{"formula": "Ba2PCl", "sg": "R-3m", "xc": "r2SCAN meta-GGA", "volume [Å³ per atom]": 36, "observed": "volume = 35.15 Å³/atom (diffraction)"}
{"formula": "InO(OH)", "sg": "Pmn21", "xc": "r2SCAN meta-GGA", "hydrostatic piezoelectric coefficient [pC/N]": 4.6, "least principal strain coefficient in a field along the polar axis [pC/N]": -1.4, "largest piezoelectric shear coefficient [pC/N]": 5.7, "largest coupling of a shear thickness vibration [%]": 2.3}
{"formula": "Hg2MoO5", "sg": "P-1", "xc": "r2SCAN meta-GGA", "formation energy [eV per atom]": -1.3}
{"formula": "Ga2O3 (gallium oxide)", "sg": "Cc", "xc": "r2SCAN meta-GGA", "remark": "without LO-TO splitting", "highest zone-center phonon frequency [cm⁻¹]": 774, "observed": "Ga2O3 (β, C2/m): highest zone-centre phonon = 766.7 cm⁻¹ (298 K, Ag(10), highest Raman-active mode)"}
{"formula": "Cs2TlNiO4", "sg": "P-1", "xc": "r2SCAN+U", "remark": "the magnetic order is undecided", "largest atomic moment [μB]": 0.84, "magnetisation [T]": 0.06, "lead of parallel spins over the best other order [meV per magnetic atom]": 0.0}
{"formula": "InAl2P3", "sg": "P3m1", "case": "2D sheet, 2 layers", "xc": "rVV10", "cleavage energy [J/m²]": 1.0}
{"formula": "YPt2Sn", "sg": "P63/mmc", "xc": "r2SCAN+rVV10", "density [g/cm³]": 12.46, "energy above competing phases [meV/atom]": -39, "cohesive energy [eV/atom]": 6.10, "states at Fermi level [per eV per atom]": 0.44}
{"formula": "Zr2AuIn", "sg": "I4/mmm", "xc": "PBEsol with the coupling to phonons", "Sommerfeld coefficient γ [mJ/(mol K²)]": 14.17}
{"formula": "P2O5 (phosphorus pentoxide)", "sg": "Fdd2", "xc": "HSE06 hybrid DFT", "theoretical least direct gap [eV]": 7.63}
{"formula": "LiMnO2", "sg": "Pmmn", "case": "element: Mn", "xc": "PBEsol+U+V", "mean U by linear response [eV]": 6.46, "mean V to the ligands by linear response [eV]": 0.89, "d share of the valence-band top by PBEsol+U+V [%]": 21}
{"formula": "BaPtSe", "sg": "Cmcm", "xc": "HSE06 hybrid DFT", "net magnetic moment [μB per atom]": 0.0}
{"formula": "SmPtGe", "sg": "Pnma", "case": "(210) surface", "xc": "r2SCAN meta-GGA", "work function [eV]": 3.5}
{"formula": "NiTaS2", "sg": "Pnma", "case": "no spin", "xc": "r2SCAN meta-GGA", "shear modulus [GPa]": 65.9, "Young's modulus [GPa]": 166}
{"formula": "GaSBr", "sg": "Pnma", "xc": "HSE06 hybrid DFT", "theoretical least direct gap [eV]": 3.34}
{"formula": "TiAg2Al", "sg": "P4mm", "xc": "DFT (PBEsol)", "density of states within about 0.2 eV of the Fermi level [states/eV per atom]": 0.618, "mean Fermi velocity [10⁵ m/s]": 3.894, "shear modulus (Hill average) [GPa]": 48.27, "Young's modulus (Hill average) [GPa]": 127.8, "elastic constant C11 [GPa]": 186.8, "elastic constant C12 [GPa]": 73.70}
{"formula": "PdAsP", "sg": "Cc", "xc": "r2SCAN+rVV10", "density [g/cm³]": 6.48, "energy above competing phases [meV/atom]": 38, "cohesive energy [eV/atom]": 4.07}
{"formula": "Pb2NiIrO6", "sg": "R3m", "xc": "DFT (PBE)", "theoretical band gap [eV]": 0.0}
{"formula": "AgCdScI6", "sg": "P312", "xc": "r2SCAN+rVV10", "formation energy [eV per atom]": -0.9}
{"formula": "Rb2SnTe5", "sg": "I4/mcm", "xc": "r2SCAN+rVV10", "mean electron effective mass [electron masses]": 0.45}
{"formula": "BaSrCl4", "sg": "P4/mmm", "xc": "DFT (PBEsol)", "bulk modulus [GPa]": 36}
{"formula": "RbHIBr", "sg": "R3m", "xc": "r2SCANh", "volume [Å³ per atom]": 46}
{"formula": "olivine-type Mn2SiSe4", "xc": "r2SCAN+rVV10", "largest atomic moment [μB]": 4.39, "magnetisation [T]": 0.00, "lead of parallel spins over the best other order [meV per magnetic atom]": -63}
{"formula": "GaBNP", "sg": "P3m1", "xc": "DFT (PBEsol)", "elastic constant C13 [GPa]": 50.47, "elastic constant C33 [GPa]": 440.4, "elastic constant C44 [GPa]": 84.67, "Poisson's ratio (Hill average)": 0.212, "Vickers hardness (empirical estimate) [GPa]": 18.00, "longitudinal speed of sound in a polycrystal [km/s]": 8.561}
{"formula": "PrO(NO3)", "sg": "Pcca", "xc": "HSE06 hybrid DFT", "remark": "4f levels left out", "theoretical least direct gap [eV]": 4.48}